First-principles data

formula; space group; case; theory; remark; result; expt.
Mg2HgZn2Te5; I-4m2; -; HSEsol; -; computed E_gap 1.71 eV; -
Ba2RhTeO6; No. 166; electrons; r2SCAN with spin–orbit coupling; The undoped crystal's own electrons and holes change the coefficient by 10 μV/K or more up to 10¹⁸ per cm³ at 600 K and up to 10¹⁹ at 900 K, and the second set's often at heavier doping and lower temperature too. Those values, of which some even have their sign reversed, hang on the gap, and on giving electrons and holes the same relaxation time. r2SCAN usually makes a gap too narrow. HSE06 gives these bands a gap of 1.47 eV; "600 K Seebeck coefficient when doped to 1e+18 carriers per cubic centimeter -716 μV K⁻¹; 600 K Seebeck coefficient when doped to 1e+19 carriers per cubic centimeter -542 μV K⁻¹; 600 K Seebeck coefficient when doped to 1e+20 carriers per cubic centimeter -344 μV K⁻¹; 600 K Seebeck coefficient when doped to 1e+21 carriers per cubic centimeter -148 μV K⁻¹"; -
WTi2S5Te; No. 156; at the lattice parameters of WMo2S5Te; DFT (LDA); -; total magnetic moment per atom 0.04 μ_B/atom; -
HfSn(BO3)2; No. 148; -; DFT (r2SCAN); -; "density-of-states mass of conduction electrons 2.8 mₑ; effective conduction band density of states (300 K) 1.2e+20 cm⁻³; energy offset of the second conduction band from the first 0.31 eV; mh* 1.7 mₑ; hole DOS effective mass 5.2 mₑ; effective density of states for holes at T = 300 K 3e+20 cm⁻³"; -
La3Pt2AuIn3; P-62m; -; DFT (r2SCAN); without LO-TO splitting; top zone-centre optical mode 148 cm-1; -
antifluorite Mg2Si; -; -; revTPSS; -; E_form -0.17 eV/atom; formation enthalpy -67 kJ/mol, or -0.23 eV/atom
pyrite-type SiN2; -; -; DFT (r2SCAN); -; "average static dielectric constant 10.6; average polar optical phonon energy ħω_po 112 meV; mean phonon energy 83 meV"; -
Ca2AuZn; Amm2; -; DFT (r2SCAN); -; "ωp 4.52 eV; Fermi velocity vF (rms) 5.63 ×10⁵ m/s; electrical resistivity times electron MFP 15.1 ×10⁻¹⁶ Ω m²; smallest principal plasma frequency 3.55 eV; maximum Drude plasma frequency 5.49 eV; ρλ along the most favorable axis 11.0 ×10⁻¹⁶ Ω m²"; -
Cu8Ag; No. 139; -; PET-OMat-S (machine-learned potential); -; bulk modulus 133 GPa; -
Ti2Cr; No. 139; -; DFT (r2SCAN); -; DOS at the Fermi level 0.56 per eV per atom; -
Cs2Rb2ZnBi2; No. 166; at T = 300 K; r2SCAN+rVV10; -; "size of cubic forces relative to harmonic forces in per cent for classical thermal motion 29; four-phonon share of heat-carrying phonon scattering in per cent 18; percentage of κ_lat carried by phonon coherences 12"; -
Ga2Al3PAs4; No. 160; (11-20) surface, film 6.0 angstroms in thickness; hybrid DFT (HSE06); -; E_vac − E_CBM 4.81 eV; -
Li6Ge2O7; No. 14; -; DFT (r2SCAN); -; "elastic constant C44 51.1 GPa; elastic constant C55 39.0 GPa; elastic constant C66 47.8 GPa; elastic constant C15 -5.1 GPa; elastic constant C25 -4.7 GPa; elastic constant C35 15.4 GPa"; -
TiZnSn; No. 65; -; DFT (r2SCAN); -; "optical reflectivity R at 450 nm 49 %; optical reflectivity R at 550 nm 51 %; optical reflectivity R at 633 nm 52 %; optical reflectivity R at 650 nm 52 %"; -
β-CoGa; -; biaxial ε∥ = -0.75%, (111) plane; WC; -; "average DOS within approximately ±0.2 eV of the Fermi level 0.700 states/eV per atom; mean Fermi speed 2.649 10⁵ m/s"; -
K2GeTe3; No. 2; -; r2SCAN+rVV10; -; "Bader partial charge averaged over K sites 0.80 e; Bader partial charge averaged over Ge sites 0.45 e; Bader partial charge averaged over Te sites -0.69 e"; -
BiGeTe3; P-31m; -; r2SCAN with spin–orbit coupling; The undoped crystal's own electrons and holes change the coefficient by 10 μV/K or more up to 10¹⁸ per cm³ at 300 K, up to 10¹⁹ at 600 K and up to 10²⁰ at 900 K, and the second set's often at heavier doping and lower temperature too. Those values, of which some even have their sign reversed, hang on the gap, and on giving electrons and holes the same relaxation time. r2SCAN usually makes a gap too narrow. HSE06 gives these bands a gap of 0.08 eV; "intrinsic electrical conductivity in the a direction divided by the relaxation time at 300 K 0.21 ×10¹⁸ per Ω m s; intrinsic electrical conductivity in the a direction divided by the relaxation time at 600 K 1.1 ×10¹⁸ per Ω m s; intrinsic electrical conductivity in the a direction divided by the relaxation time at 900 K 2.7 ×10¹⁸ per Ω m s; intrinsic c-axis conductivity per unit relaxation time (σc/τ) at T = 300 K 0.11 ×10¹⁸ per Ω m s; intrinsic c-axis conductivity per unit relaxation time (σc/τ) at T = 600 K 0.46 ×10¹⁸ per Ω m s; intrinsic c-axis conductivity per unit relaxation time (σc/τ) at T = 900 K 1.4 ×10¹⁸ per Ω m s"; -
MgY2F8; C2/m; +1.5% uniaxial strain along [010]; DFT (r2SCAN); -; "unit-cell edge length a 9.403 Å; unit-cell parameter b 7.120 Å; unit-cell parameter c 4.529 Å; ρ 4.105 g/cc; mean nearest-neighbour (NN) spacing 2.046 Å; shortest Mg–neighbor distance in the first coordination shell 1.893 Å"; -
BaAg3GaSe4; No. 23; -; DFT (r2SCAN); -; E_form -0.83 eV/atom; -
Ba2SrYO4; No. 10; -; DFT (r2SCAN); -; "elastic constant C44 57.3 GPa; elastic constant C55 49.8 GPa; elastic constant C66 58.8 GPa; elastic constant C15 -0.6 GPa; elastic constant C25 4.6 GPa; elastic constant C35 -2.9 GPa"; -
Nb3V2N6; P63/mcm; -; DFT-PBEsol; -; bulk modulus 275 GPa; -
Nb2S9; P-1; electrons; r2SCAN with spin–orbit coupling; The undoped crystal's own electrons and holes change the coefficient by 10 μV/K or more up to 10¹⁸ per cm³ at 900 K, and the second set's often at heavier doping and lower temperature too. Those values hang on the gap, and on giving electrons and holes the same relaxation time. r2SCAN usually makes a gap too narrow. HSE06 gives these bands a gap of 2.04 eV; "peak τ-scaled power factor σS²/τ at 300 K 8.9 ×10¹⁰ W/(m K² s); peak τ-scaled power factor σS²/τ at 600 K 12 ×10¹⁰ W/(m K² s); peak τ-scaled power factor σS²/τ at 900 K 12 ×10¹⁰ W/(m K² s)"; -
CoGa2Al6; P-62m; -; DFT (r2SCAN); -; "absolute value of the nuclear quadrupole coupling constant of gallium 27.7 MHz; highest ν_NQR(Ga) 13.9 MHz"; -
BaCo2Sn2O7; No. 12; -; r2SCAN+U; -; "F_vib(50 K) 58 meV per atom; F_vib(100 K) 56 meV per atom; F_vib(200 K) 45 meV per atom; F_vib(298 K) 27 meV per atom; F_vib(600 K) -69 meV per atom; F_vib(1000 K) -252 meV per atom"; -